We ran r2SCAN+U shifted to the HSE06 gap on V2O3 (Iba2) and found that its RI at 589 nm (along a) is 2.34, its refractive index along the b axis at 589 nm is 2.39 and its refractive index for 589 nm light polarised parallel to the c-axis is 2.41.
We ran r2SCAN meta-GGA on the (100) surface plane of tetragonal WMo$_5$Al$_2$ (P-4m2) (top layer half a plane of Mo, then WMoAl and, on the other side, top layer half a plane of Mo, then Mo$_2$Al) and found that its average surface energy of the two slab faces is 2.99 J m-2 and its half the trace of the mean surface stress tensor (tensile positive) is 2.3 N/m.
We ran r2SCAN+rVV10 on rhombohedral La$_3$BiS$_6$ (R-3) (at 300 K) and found that its median mean free path of heat carriers is 64 nm, its median group velocity v$_g$ of the heat carriers is 1.8 km s⁻¹ and its thermal-conductivity-weighted median phonon lifetime is 31 ps.
When rhombohedral Li$_4$HgSb$_2$ (R-3m) is calculated with r2SCAN+rVV10 shifted to the HSE06 gap, the refractive index extrapolated to infinite wavelength is 2.80, the ε$_{inf}$ is 7.83, the index of refraction at 589 nm is 3.55, the long-wavelength birefringence is 1.159, the Δn at 589 nm is 2.380 and the direct absorption edge (α = 1 μm⁻¹) is 1.94 eV.
When monoclinic Co$_5$Pt$_2$ (C2/m) is calculated with r2SCAN meta-GGA, the modulus of rigidity is 82 GPa and the Young modulus is 219 GPa.
When HfPdNiCu (Pmmm) is calculated with LDA (VWN), the DOS within ~0.2 eV of E$_F$ is 0.824 states/eV per atom and the average Fermi velocity is 2.768 10⁵ m/s.
We ran HSE06 hybrid DFT on orthorhombic Ca$_2$CuO$_3$ (Immm) (+0.5% uniaxial strain along [001]) (remark: without LO-TO splitting) and found that its maximum zone-center phonon frequency (no LO-TO splitting) is 656 1/cm. Experiment gives unstrained Ca2CuO3 (Immm) a highest zone-centre phonon of 670 cm⁻¹ (powder, FTIR transmission).
When rhombohedral Bi$_4$TeSe$_2$ (R-3m) is calculated with r2SCAN+D4, the elongation of the equilibrium morphology is 1, the ECS flatness is 2.18, the proportion of the equilibrium particle surface occupied by the dominant facet type is 48 %, the mean specific surface energy of the Wulff polyhedron is 0.33 J m-2, the 5 nm particle formation energy is -0.157 eV per atom and the sphericity of the Wulff shape is 0.82.
When orthorhombic La$_2$AgAlS$_5$ (Cmc2$_1$) is calculated with r2SCAN meta-GGA, the static k value is 18.7.
When hexagonal LiCe$_2$In$_3$ (P6$_3$/mmc) is calculated with r2SCAN meta-GGA, the electric field gradient (EFG) V$_{zz}$ at lithium nuclei is 0.07 ×10²¹ V/m², the EFG asymmetry (Li) is 0.02, the Li NQCC (absolute value) is 0.063 MHz, the frequency of the uppermost Li NQR line is 0.031 MHz, the electric field gradient (EFG) V$_{zz}$ at indium nuclei is 12.2 ×10²¹ V/m² and the EFG asymmetry (In) is 0.50.
We ran r2SCAN meta-GGA on BaIrZn2 (Cmcm) and found that its electric field gradient (EFG) V$_{zz}$ at barium nuclei is -12.7 ×10²¹ V/m², its EFG asymmetry (Ba) is 0.73, its Ba NQCC (absolute value) is 72.6 MHz, its frequency of the uppermost Ba NQR line is 39.4 MHz, its electric field gradient (EFG) V$_{zz}$ at zinc nuclei is 8.25 ×10²¹ V/m² and its EFG asymmetry (Zn) is 0.09.
When Cs4ZnGe2O7 (P-1) is calculated with r2SCAN meta-GGA, the effective electron mass at 17° to the [111] direction is 0.39 m_0, the electron m* at 17° relative to the c axis is 0.45 m_0 and the effective electron mass at 14° to the [1−10] direction is 0.52 m_0.
We ran HSE06 hybrid DFT on a pair made of Mg at the Ga position and Mg at the Ga position ($\mathrm{Mg_{Ga}}$–$\mathrm{Mg_{Ga}}$) in alpha-GaN and found that its complex binding energy (energy released on pairing) for E$_F$ at the VBM is 0.12 eV, its complex binding energy (energy released on pairing) for E$_F$ at midgap is -0.51 eV, its complex binding energy (energy released on pairing) for E$_F$ at the CBM is -0.51 eV and its complex binding energy (energy released on pairing) for neutral defects is 0.12 eV.
We ran r2SCAN meta-GGA on monoclinic La$_8$Co$_2$Ag$_3$ (C2/m) and found that its plasma frequency is 2.08 eV, its v$_F$,rms is 2.30 ×10⁵ m/s, its ρ·λ is 28.5 ×10⁻¹⁶ Ω m², its ω$_p$,min is 1.85 eV, its largest principal plasma frequency is 2.38 eV and its best-axis ρλ is 23.3 ×10⁻¹⁶ Ω m².
When K3Sr2NpO6 (C2/m) is calculated with r2SCAN+U, the K 3p orbital occupancy per atom is 6.0, the centroid of the occupied K 3p PDOS (E$_{VBM}$ = 0) is -13.83 eV, the Np 6d orbital occupancy per atom is 1.6, the centroid of the occupied Np 6d PDOS (E$_{VBM}$ = 0) is -3.50 eV, the Np 5f orbital occupancy per atom is 3.6 and the centroid of the occupied Np 5f PDOS (E$_{VBM}$ = 0) is -1.61 eV.
We ran r2SCAN meta-GGA on hexagonal La$_{10}$Ge$_3$Sb$_3$ (P-62m) and found that its elastic constant C$_{11}$ is 98.6 GPa, its elastic constant C$_{12}$ is 39.9 GPa, its elastic constant C$_{13}$ is 29.1 GPa, its elastic constant C$_{33}$ is 77.7 GPa and its elastic constant C$_{44}$ is 26.6 GPa.
When monoclinic K$_2$PbThS$_4$ (P2/m) is calculated with HSE06 hybrid DFT, the computed band gap is 2.50 eV.
When holes in MoO2F2 (Cmcm) is calculated with r2SCAN + SOC, the thermoelectric power at 900 K and a carrier density of 1e+18 cm⁻³ is 761 μV K⁻¹, the thermoelectric power at 900 K and a carrier density of 1e+19 cm⁻³ is 563 μV K⁻¹, the thermoelectric power at 900 K and a carrier density of 1e+20 cm⁻³ is 364 μV K⁻¹ and the thermoelectric power at 900 K and a carrier density of 1e+21 cm⁻³ is 167 μV K⁻¹.
We ran r2SCAN+rVV10 with HSE06 band edges on interstitial Ca ($\mathrm{Ca_{i}}$) in orthorhombic Ca$_2$MgAs$_2$ (Cmc2$_1$) (in the growth that favours it most) (remark: further charges may be stable) and found that its defect formation enthalpy with the Fermi energy at midgap is 0.70 eV.
We ran r2SCAN meta-GGA on the (20-1) surface plane of monoclinic Zr$_5$NbC$_5$ (C2/m) (top layer Zr, then NbC$_3$) and found that its electron work function is 3.39 eV.
When V2GaC (R3m) is calculated with GGA-PBEsol, the ρ$_{0λ}$ averaged over transport directions is 12.72 10⁻¹⁶ Ω m², the ab-plane ρ × λ is 9.527 10⁻¹⁶ Ω m², the ρ$_0$ × λ (∥ c) is 38.53 10⁻¹⁶ Ω m², the Voigt-Reuss-Hill Poisson ratio ν$_{VRH}$ is 0.210, the v$_L$ (polycrystal) is 7.510 km s⁻¹ and the transverse acoustic velocity v$_T$ in polycrystalline form is 4.551 km s⁻¹.
When γ-Li$_2$BeSiO$_4$ is calculated with MPB, on r2SCAN with the gap of HSE06, the smallest centre-to-centre separation of a waveguide pair at λ = 1310 nm is 4752 nm.
When a pair made of interstitial Li and interstitial O ($\mathrm{Li_{i}}$–$\mathrm{O_{i}}$) in diamond cubic Si (Fd-3m) is calculated with HSE06 hybrid DFT, the total magnetisation (charge state +1) is 0 Bohr magnetons.
We ran HSE06 + SOC on hole carriers in hexagonal YHSe (P-6m2) and found that its thermoelectric power at 900 K and a carrier density of 1e+18 cm⁻³ is 489 μV K⁻¹, its thermoelectric power at 900 K and a carrier density of 1e+19 cm⁻³ is 294 μV K⁻¹ and its thermoelectric power at 900 K and a carrier density of 1e+20 cm⁻³ is 127 μV K⁻¹.